First-principles data

DFT (PBEsol) predicts that MoNb2TaW12 [Fmmm] (at 12 GPa) has a volume of 15.4 Å³/atom.

r2SCAN meta-GGA predicts that Ta4Nb3 [I4/mmm] has a volume of 18.0 Å³/atom.

r²SCAN+rVV10 predicts that Al2SeTe2 [C222_1] has a volume of 29.5 Å³/atom.

PET-OMat-S (machine-learned potential) gives BiRuTi6 [Pm-3] (at 6 GPa) a volume of 16.4 Å³/atom.

DFT (PBEsol) predicts that zincblende InN (-1.2% uniaxial strain along [111]) has a volume of 15.5 Å³/atom. Experimentally, unstrained InN (P63mc) has a volume of 15.39 Å³/atom (diffraction).

PET-OMat-S (machine-learned potential) predicts that GeSe2 [I-42d] (+1.6% biaxial strain in the (001) plane) has a volume of 30.4 Å³/atom.

GFN1-xTB (tight binding) gives CGeSi [P-3m1] a volume of 16.1 Å³/atom.

r²SCAN+rVV10 gives AgBi3 [R-3m] a volume of 29.2 Å³/atom.

MACE-MPA-0 (machine-learned potential) gives As2Gd6PSb3 [C2/m] a volume of 27.7 Å³/atom.

r2SCAN meta-GGA gives BBe2NO6 [P1] a volume of 10.7 Å³/atom.

r2SCAN meta-GGA gives Li2MgO4Si [P2_1/c] a volume of 10.4 Å³/atom. Experiment gives it a volume of 10.51 Å³/atom (diffraction).

AM05 gives CrB-type BNb [Cmcm] (-1.6% biaxial strain in the (001) plane) a volume of 10.9 Å³/atom. In the lab, unstrained BNb (Cmcm) shows a volume of 11.39 Å³/atom (diffraction).

r2SCAN meta-GGA gives O4Rb2Zn3 [C2/c] a volume of 15.4 Å³/atom.

EAM (force field) predicts that Ta5W2 [C2/m] has a volume of 17.3 Å³/atom.

PET-OMat-S (machine-learned potential) gives O6ScY3 [R-3] a volume of 14.3 Å³/atom.

DFT (PBEsol) gives 1T-PdSe2 (+2.4% uniaxial strain along [0001]) a volume of 19.4 Å³/atom. Experimentally, unstrained PdSe2 (Pbca) has a volume of 21.20 Å³/atom (diffraction).

optPBE-vdW gives AlCu5NiRu [Pmm2] (at 4 GPa) a volume of 12.2 Å³/atom.

OFR2 predicts that Cu2Al2Se3Te [C2] has a volume of 22.6 Å³/atom.

r2SCAN meta-GGA gives Ba2Au3Al5 [Ibam] a volume of 22.9 Å³/atom.

r²SCAN+SOC gives AuPt [P4/mmm] (1 + 1 superlattice) a volume of 16.3 Å³/atom.

r²SCAN+U+rVV10 predicts that PbTiO2 [P2/c] has a volume of 15.3 Å³/atom.

r2SCAN meta-GGA predicts that Li4O6RhZr [C2] has a volume of 9.5 Å³/atom.

r2SCAN meta-GGA gives a configurationally random alloy of Sn0.25Pt0.75O2 [P4_2/mnm] (remark: The cell didn't keep the structure that is given, since the atoms of one kind of site moved 0.23 Å together, so its values are those of a distorted form) a volume of 11.1 Å³/atom.

r²SCAN+rVV10 predicts that C10H28Cl2N2O2S2 [P-1] has a volume of 8.9 Å³/atom. Measurements on it find a volume of 9.51 Å³/atom (296 K, diffraction).

PET-OMAD-S+D3(BJ) (machine-learned potential) gives F6GaTl [R-3] a volume of 13.2 Å³/atom.

MACE-MPA-0 (machine-learned potential) predicts that NiO3Si [R-3] (-0.75% uniaxial strain along [0001]) has a volume of 9.0 Å³/atom.

HSE06+D3 gives Br3Rh [C2/m] (at 2 GPa) a volume of 24.5 Å³/atom.

HSEsol predicts that AuFe4Ti5 [P4/mmm] has a volume of 13.1 Å³/atom.

PET-MAD-S 1.6 (machine-learned potential) predicts that Cd2Pb2SSeTe2 [Pm] has a volume of 28.2 Å³/atom.

PET-OMat-S (machine-learned potential) gives AgHg2InSe2S2 [Fmm2] a volume of 27.9 Å³/atom.

r2SCAN meta-GGA gives monoclinic Ba2BiO6Sb a volume of 15.7 Å³/atom. Measurements on Ba2BiO6Sb (C2/m) find a volume of 15.54 Å³/atom (diffraction).

r²SCAN+rVV10 gives AsHgO3 [P-31m] a volume of 15.6 Å³/atom.